Computed values

r2SCAN run on BiGaCrO6 [P42nm] finished: E_hull = 157 meV atom⁻¹, cohesive energy per atom = 4.46 eV atom⁻¹, mass density = 7.19 g cm⁻³, ΔE_f with SOC = -1.554 eV atom⁻¹
r2SCAN+rVV10 run on TlSmSnBr6 [P312, #149] (remark: 4f levels left out) finished: E_hull = 59 meV atom⁻¹, mass density = 4.75 g cm⁻³, ΔE_f with SOC = -1.389 eV atom⁻¹
r2SCAN+rVV10 run on RbTl2HoCl6 [R3] (remark: 4f levels left out) finished: E_hull = 50 meV atom⁻¹, mass density = 4.49 g cm⁻³
r2SCAN+rVV10 run on C22H36MnN6O12 [P-1, #2] finished: E_hull = 125 meV atom⁻¹, cohesive energy per atom = 4.65 eV atom⁻¹, mass density = 1.60 g cm⁻³
r2SCAN+U run on Ba2MgMo4O10(SeO3)4 [P1, #1] finished: E_hull = 84 meV atom⁻¹, mass density = 4.43 g cm⁻³
r2SCAN+rVV10 run on Cs2AmBr6 [P-3m1, #164] finished: E_hull = 11 meV atom⁻¹, cohesive energy per atom = 3.23 eV atom⁻¹, mass density = 5.05 g cm⁻³, ΔE_f with SOC = -1.812 eV atom⁻¹
r2SCAN+rVV10 run on CsMgGaBr4 [P2_1/m, #11] finished: E_hull = 109 meV atom⁻¹, cohesive energy per atom = 3.10 eV atom⁻¹, mass density = 3.85 g cm⁻³
r2SCAN run on SrCaZn2As3 [C2/m, #12] finished: E_hull = 3 meV atom⁻¹, cohesive energy per atom = 3.16 eV atom⁻¹, mass density = 5.03 g cm⁻³
r2SCAN+rVV10 run on Y2SiCl2 [R-3m] finished: E_hull = 0.0 meV atom⁻¹, cohesive energy per atom = 5.09 eV atom⁻¹, mass density = 3.52 g cm⁻³
r2SCAN run on Rb2Pu3O8(SeO3)2 [P-1, #2] finished: E_hull = 0.0 meV atom⁻¹, cohesive energy per atom = 4.86 eV atom⁻¹, mass density = 5.66 g cm⁻³, ΔE_f with SOC = -2.234 eV atom⁻¹
r2SCAN+rVV10 run on CeOAt [P4/nmm, #129] (remark: Two compounds that might be among its lowest competing phases, Ce2At5 (structure by analogy, space group P2_1/m, with 14 atoms in its primitive cell) and Ce16O27 (from the Materials Project, space group P1, with 86 atoms in its primitive cell), went uncalculated, so the energy above the hull may be too low) finished: E_hull = 0.0 meV atom⁻¹
r2SCAN+rVV10 run on Cs2KMg2I7 [I4/mmm, #139] finished: E_hull = 61 meV atom⁻¹, cohesive energy per atom = 2.81 eV atom⁻¹, mass density = 4.10 g cm⁻³, ΔE_f with SOC = -1.437 eV atom⁻¹